Computed values

Crystal & Space group & Method & Result & measured \\
\hline
Bi1 Sb2 Te6 Tl3 & C2/m, #12 & r²SCAN+rVV10 & computed smallest direct band-gap energy E$_{g}$,dir 0.29 eV; computed SOC-corrected band gap 0.16 eV & - \\
potassium yttrium neptunium telluride (K$_{2}$YNpTe$_{4}$) & P2/m, #10 & HSE & computed smallest direct band-gap energy E$_{g}$,dir 1.81 eV & - \\
ordered Ba$_{0.6}$Sr$_{0.4}$TiO$_{3}$ & C2/m, #12 & SCAN & computed smallest direct band-gap energy E$_{g}$,dir 2.32 eV & Ba0.6Sr0.4TiO3 (alloy, Pm-3m): smallest direct gap 3.55 eV (film, optical transmission) \\
strontium ruthenium oxide (SrRu$_{2}$O$_{6}$) & P$\bar{3}$1m, #162 & HSE & computed smallest direct band-gap energy E$_{g}$,dir 2.48 eV & band gap 0.4 eV (single crystal, 10 K, Ru L3 RIXS) \\